monoclinic lead(II) selenite [P2$_{1}$/m, #11]; HSE06, on the structure from r2SCAN, of the electrons alone, at long wavelengths; birefringence Δn calculated with HSE06 0.120; HSE06 refractive index 2.030; vs experiment: refractive index 2.14 (mineral optics)
dolomite CaMg(CO3)2 [R-3]; HSE06, on the structure from r2SCAN, of the electrons alone, at long wavelengths; birefringence Δn calculated with HSE06 0.167; HSE06 refractive index 1.610; vs experiment: size of the birefringence 0.185 (dolomite, at 589 nm), refractive index 1.64 (dolomite, orientation-averaged, visible, relative to air)